Simulation summary

We ran r²SCAN on Hf3MoRu2 (space group P4/mmm) and found that its atomic volume is 17.3 A^3/atom. We ran r2SCAN+rVV10 on Rb3La2InS6 (space group C2/m) and found that its atomic volume is 28.7 A^3/atom. When Pd13Mn2CrZr2 (space group P-62m, hexagonal) is calculated with r²SCAN, the atomic volume is 15.4 A^3/atom. We ran r²SCAN on Ra2SrV2O8 (space group R3m) and found that its atomic volume is 16.0 A^3/atom. We ran PET-OMat-S (machine-learned potential) on MnSr2O2Cl2 (space group I4/mmm, tetragonal) (+1.6% uniaxial strain along [001]) and found that its atomic volume is 19.6 A^3/atom. When TiHfBa2O6 (space group Fm-3m, cubic) is calculated with r²SCAN, the atomic volume is 13.6 A^3/atom. We ran r²SCAN on NiAs-type SnCu (space group P63/mmc, hexagonal) and found that its atomic volume is 18.6 A^3/atom. Measurements on it find a volume of 19.33 Å³/atom (diffraction). We ran HSE on Na3As (sodium arsenide) (space group P63/m, hexagonal) and found that its atomic volume is 30.4 A^3/atom. Experimentally, Na3As (P63/mmc) has a volume of 25.17 Å³/atom (diffraction). When rhombohedral AlBiO3 (-0.5% biaxial strain in the (11-20) plane) is calculated with GGA-PBEsol, the atomic volume is 10.9 A^3/atom. We ran r2SCAN+rVV10 on Cs2WO4 (cesium tungstate) (space group Pnma, orthorhombic) and found that its atomic volume is 22.6 A^3/atom. We ran GGA-PBEsol on Al6CuNiAg2 (space group Amm2, orthorhombic) and found that its atomic volume is 14.9 A^3/atom. When Sc4TeS3 (space group Cmmm, orthorhombic) (no spin) is calculated with r²SCAN, the atomic volume is 19.6 A^3/atom. We ran r²SCAN on AlInCu2SeS3 (space group P1, triclinic) and found that its atomic volume is 20.5 A^3/atom. We ran AFQMC on fluorite calcium fluoride (on the r2SCAN structure) (remark: in a supercell of 6 atoms, carried to the infinite crystal by the RPA) and found that its atomic volume is 13.5 A^3/atom. In experiments on it, the volume is 13.59 Å³/atom (diffraction). We ran revTPSS on PdCoSi (space group P4/nmm, tetragonal) and found that its atomic volume is 12.3 A^3/atom. We ran r2SCAN+rVV10 on Na2HgSnTe4 (space group C2) and found that its atomic volume is 37.3 A^3/atom. When Au2Ag4Y4CaSr (space group Imm2, orthorhombic) is calculated with MS-B86bl, the atomic volume is 24.9 A^3/atom. We ran HSE on Cu2GeS2Se (space group Imm2, orthorhombic) (+1% biaxial strain in the (001) plane) and found that its atomic volume is 19.9 A^3/atom. When AlBP2 (space group P-4m2, tetragonal) (-1.5% uniaxial strain along [110]) is calculated with r²SCAN, the atomic volume is 15.7 A^3/atom. We ran r²SCAN on Fe5BGe2 (space group I4/mcm, tetragonal) (+1% biaxial strain in the (100) plane) and found that its atomic volume is 11.5 A^3/atom. When Pt2Ca2Si3 (space group Cmcm, orthorhombic) is calculated with r²SCAN, the atomic volume is 18.3 A^3/atom. When ZrTiGe2O8 (space group I-4) (-1.2% biaxial strain in the (001) plane) is calculated with rigid-ion Morse (force field), the atomic volume is 10.6 A^3/atom. We ran r2SCAN+rVV10 on C12H12N2O2S2 (space group P-1, triclinic) and found that its atomic volume is 9.7 A^3/atom. We ran r2SCAN+U on CoBe2BaF8 (space group C2/m, monoclinic) and found that its atomic volume is 13.6 A^3/atom.